{"compound": "orthorhombic Cr2RhTe4", "space_group": "Fdd2, orthorhombic", "method": "r²SCAN", "V_zz(Cr) [×10²¹ V/m²]": -1.15, "η_Q(Cr)": 0.87, "magnitude of the Cr quadrupole coupling constant [MHz]": 4.18, "frequency of the uppermost Cr NQR line [MHz]": 2.34, "V_zz(Rh) [×10²¹ V/m²]": 1.31, "η_Q(Rh)": 0.21}
{"compound": "monoclinic BaSnS2", "space_group": "P21/c, monoclinic", "method": "r²SCAN+rVV10", "K_0 [GPa]": 33}
{"compound": "monoclinic C16H14", "space_group": "C2/c, monoclinic", "method": "r²SCAN+rVV10", "average Bader volume of C [Å³]": 9.1, "average Bader volume of H [Å³]": 6.5}
{"compound": "Tm on top of 6H-SiC (0001)", "method": "r²SCAN with HSE06 band edges", "remark": "this method failed its lab check; 4f levels left out", "Φ_Bn [eV]": 1.12, "Φ_Bp [eV]": 1.78}
{"compound": "monoclinic TlUBr6", "space_group": "Cc, monoclinic", "method": "r²SCAN+rVV10", "V_zz(Tl) [×10²¹ V/m²]": 4.33, "η_Q(Tl)": 0.37}
{"compound": "tetragonal TaCoAl2", "space_group": "P4/mmm, tetragonal", "method": "r²SCAN", "electronic DOS at the Fermi energy [per eV per atom]": 0.45}
{"compound": "K2YBiTe4", "space_group": "P2/m", "method": "r²SCAN+rVV10", "first-order pressure coefficient of the electronic gap [meV/GPa]": 43.1, "computed hydrostatic deformation potential of the gap (dE_g/dlnV) [eV]": -1.33, "computed logarithmic volume derivative of the minimum direct bandgap [eV]": -1.82, "bulk modulus B [GPa]": 30.7}
{"compound": "hexagonal Mg2ZnO3", "space_group": "P-6m2, hexagonal", "system": "(0001) in-plane biaxial strain of +1%", "method": "PBEsol", "energy relative to the unstrained structure [meV per atom]": 1.519, "mean biaxial stress (tension positive) [GPa]": 2.330}
{"compound": "Cs3Ce2AcS6", "space_group": "C2/m", "method": "r²SCAN+rVV10", "nearest-neighbour bond length d(Ce–S) [Å]": 2.89, "nearest-neighbour bond length d(Ac–S) [Å]": 2.99, "nearest-neighbour bond length d(Cs–S) [Å]": 3.48}
{"compound": "triclinic C13H13NO", "space_group": "P-1, triclinic", "method": "r²SCAN+rVV10", "formation energy relative to the convex hull [meV per atom]": 158, "cohesive energy of the solid [eV atom⁻¹]": 5.04, "density [g/cm^3]": 1.36}
{"compound": "Bi3S3O2", "space_group": "I4/mmm", "system": "+1.5% uniaxial strain along [100]", "method": "PET-OMAD-S+D3(BJ) (machine-learned potential)", "average volume per atom [Å³ per atom]": 20, "experiment": "unstrained Bi3S3O2 (I4/mmm): volume 20.31 Å³/atom (diffraction)"}
{"compound": "triclinic Tl2SrCrCl6", "space_group": "P-1, triclinic", "method": "r²SCAN+U+rVV10", "average Bader volume of Tl [Å³]": 33.1, "average Bader volume of Sr [Å³]": 18.1, "average Bader volume of Cr [Å³]": 11.5, "average Bader volume of Cl [Å³]": 30.8}
{"compound": "CdTeF6", "space_group": "R-3", "method": "r²SCAN", "hole effective mass in the ab plane [m_e]": 1.9, "c-axis hole mass m_h,c [m_e]": 1.4}
{"compound": "orthorhombic Na4Ag2BiP", "space_group": "Amm2, orthorhombic", "method": "HSE06", "computed VBM–CBM gap [eV]": 1.1}
{"compound": "ilmenite TiSnO3", "method": "HSE06+D3", "average volume per atom [Å³ per atom]": 15}
{"compound": "tetragonal MgRuTaO6", "space_group": "P42nm, tetragonal", "method": "r²SCAN", "Ru 4d electron count per atom (filled states)": 5.5, "occupied Ru 4d band centre relative to the VBM [eV]": -4.25, "Ta 5d electron count per atom (filled states)": 2.3, "occupied Ta 5d band centre relative to the VBM [eV]": -4.33, "O 2p electron count per atom (filled states)": 5.0, "occupied O 2p band centre relative to the VBM [eV]": -3.10}
{"compound": "CaUAs2", "space_group": "R-3m", "method": "r²SCAN+rVV10", "electron effective mass m* [m_e]": 1.80}
{"compound": "melt-quenched amorphous SiC1.632 (2.324 g/cm3)", "method": "r²SCAN+rVV10", "remark": "a learned potential made the glass", "pressure [GPa]": -5.8}
{"compound": "orthorhombic Ni7LiCu4", "space_group": "Pmm2, orthorhombic", "method": "PBEsol+DMFT", "highest long-lived on-site d-electron moment in the paramagnetic (PM) phase [Bohr magnetons]": 0.273, "max. instantaneous d moment [Bohr magnetons]": 1.013, "m*/m_band": 2.053}
{"compound": "LiAs3O8", "space_group": "C2/m", "system": "-1.5% biaxial strain in the (001) plane", "method": "r²SCAN", "longest O–neighbour distance in the first coordination sphere [Å]": 1.841, "out-of-plane strain normal to (001) [%]": 0.934}
{"compound": "tetragonal La2ZnGa3Al4", "space_group": "P-4m2, tetragonal", "method": "r²SCAN", "width of the energy range where the principal components of Re ε differ in sign [eV]": 0.00, "average interband dielectric loss factor ε″ over the 800–2500 nm band": 41}
{"compound": "monoclinic Ta3WMo", "space_group": "C2/m, monoclinic", "method": "r²SCAN", "shear modulus μ [GPa]": 79, "E-modulus [GPa]": 212}
{"compound": "monoclinic aluminium niobate", "system": "niobium antisite on the aluminum site (Nb_Al)", "method": "HSE06", "ε(+1/+2) − E_v [eV]": 3.61, "E_c − ε(+1/+2) [eV]": 1.51}
{"compound": "rhombohedral Ni3C (01-12)/rhombohedral AlF3 (11-20) stack", "method": "r²SCAN+rVV10", "remark": "this method failed a lab check: work of separation", "W_sep [J/m^2]": 0.61}